First-principles data

Compound	Space group	Case	Functional	Remark	Result	experiment
F6MgPa	I4/m	-	r²SCAN	-	saturation magnetisation μ_0M_s 0.082 T	-
V4Ru5Ga	P4/mmm	-	r²SCAN	-	reflectance at 450 nm 63 %; reflectance at 550 nm 61 %; reflectance at 633 nm 59 %; reflectance at 650 nm 59 %	-
alpha-quartz SiO2	P3221	O vacancy	PBE0	at or just beyond a band edge in HSE06	(2−/1−) double acceptor level above the valence band 8.53 eV; (2−/1−) double acceptor level below the conduction band 0.02 eV	-
AuBr6CuK2	I4/mmm	-	r2SCAN+rVV10	-	valence-band separation Ev1 − Ev2 0.82 eV	-
MgNi8Y3	R3m	-	r²SCAN	-	mean atomic volume 14.5 Å^3/atom	-
chalcopyrite CuGaS2	-	electron carriers	HSE06 + spin-orbit coupling	-	Seebeck coefficient S at T = 600 K and doping concentration 1e+18 cm⁻³ -378 uV/K; Seebeck coefficient S at T = 600 K and doping concentration 1e+19 cm⁻³ -191 uV/K; Seebeck coefficient S at T = 600 K and doping concentration 1e+20 cm⁻³ -62 uV/K	-
Br6HgTlU	P-31c	-	r2SCAN+U shifted to the HSE06 gap	-	index of refraction at 589 nm for light polarized perpendicular to the c-axis 1.72; RI at 589 nm (along c) 1.62	-
PbSe2	I4/mcm	-	r2SCAN+rVV10	-	percent a-axis strain at 1% volumetric strain 0.26; Δc/c0 in percent at a ΔV/V0 of 1% 0.47	-
Ca4CuNi	C2/c	-	r²SCAN	-	Ca 3d PDOS at EF (states/eV/Ca atom) 0.43; Ni 3d PDOS at EF (states/eV/Ni atom) 0.28; Cu 3d PDOS at EF (states/eV/Cu atom) 0.037	-
Cu2(OH)3Cl	P21/m	-	r2SCAN+U+rVV10	-	average QTAIM atomic volume of Cu 9.7 Å^3; average QTAIM atomic volume of O 13.3 Å^3; average QTAIM atomic volume of H 2.5 Å^3; average QTAIM atomic volume of Cl 29.1 Å^3	-
AsCuHfSi	P4/nmm	-	GGA-PBEsol	-	mean atomic volume 15.5 Å^3/atom	-
A15 Cr3Ir	-	at 10 gigapascals	rMS-RPBEl	-	mean atomic volume 11.8 Å^3/atom	Cr3Ir (Pm-3n) at ambient pressure: volume = 12.85 Å³/atom (diffraction)
AuO8P3	C2/m	-	r²SCAN	-	median ħω of optical transitions 12.10 eV	-
ZrNCl monolayer on a TaC (100) electrode	-	-	r2SCAN+rVV10	-	Wad (unrelaxed) 0.672 J m⁻²; out-of-plane spacing between the 2D layer and the electrode 2.90 Å; contact work function 3.64 eV; change in vacuum level upon adsorption of the 2D material 1.01 eV	-
Ti2C	Pbcn	-	GGA-PBEsol	-	density of states within about 0.4 eV of the Fermi energy 0.772 states/eV per atom; total-energy difference E − E_Fd-3m 56.78 meV atom⁻¹	-
AgGaSe4Zn2	I-42m	-	HSE06	-	theoretical band-gap energy 1.84 eV	-
InAl4AsSb2P2	Imm2	-	r2SCAN+D3(BJ)	doubtful	electron band mass 0.37 m₀	-
AgBr6KPu	P-31c	-	r2SCAN+rVV10 shifted to the HSE06 gap	-	long-wavelength refractive index 1.97; clamped-ion dielectric permittivity ε(∞) 3.87; real part of the complex refractive index at 589 nm 1.77; static electronic birefringence 0.136; birefringence at 589 nm 0.127; energy at which direct absorption first reaches 1 per micrometre 1.48 eV	-
Al5IrNi3Pt(1 1 0)	P4mm	4.1 Å thick layer	GGA-PBEsol	-	specific surface energy 1.87 J m⁻²	-
Cd2K2STe2	C2/m	neutral Te-site vacancy, relative to the pure elements, supercell of 28 atoms	LDA	doubtful: it includes the strain energy of another functional's geometry	E_f 2.25 eV	-
Br6InK2Tl	R3	-	r2SCAN+rVV10 shifted to the HSE06 gap	-	energy at which direct absorption first reaches 1 per micrometre 3.35 eV; theoretical E_onset − Eg 0.37 eV; energy at which direct absorption first reaches 10 per micrometre 3.37 eV; direct absorption coefficient at 589 nm 0.00 per μm; photovoltaic efficiency limit of a 0.5 μm film from direct optical transitions 1.7 %	-
BaGaPtSr	R3m	-	r2SCAN+rVV10	-	theoretical band gap energy Eg of the free-standing monolayer 0.00 eV	-
rock-salt CaS(1 0 0)	Fm-3m	-	the study of adsorption in HSE06+D4 (starting from r2SCAN's structures)	-	H adsorption energy (HSE06+D4) 1.97 eV	-
MgNi4Ag	F-43m	-	r²SCAN	-	electronic DOS at the Fermi energy 0.62 per eV per atom	-
CaCe3S2Se2	Cmmm	superlattice, 1/1 stacking	GGA-PBEsol	-	formation enthalpy -1.92 eV atom⁻¹	-
Ga2O7Si2	P-1	-	r²SCAN	-	bulk elastic modulus 137 GPa	-
BaInNaS3	Cmcm	-	r2SCAN+rVV10	-	energy above the convex hull 72 meV atom⁻¹; crystal binding energy relative to isolated atoms 4.03 eV atom⁻¹; density 4.05 g/cm3	-
Bi2Ge2O7	C2/m	-	GGA-PBEsol	-	median ħω of optical transitions 6.434 eV	-
AlTaO4	Pbcn	Ta vacancy	r2SCAN with HSE06 band edges	-	emission bandwidth at room temperature for electron capture by a center of charge -4 0.88 eV	-
Ag5Cu2La5	C2/m	-	r²SCAN	-	average QTAIM charge of La 1.38 e; average QTAIM charge of Cu -0.70 e; average QTAIM charge of Ag -1.10 e	-
C12Sn9Ta7Ti11	P31m	-	r²SCAN	-	bulk elastic modulus 160 GPa	-
C7Cr2Sc5	Cmmm	-	r²SCAN	-	largest sphere-integrated spin magnetic moment 0.90 Bohr magnetons	-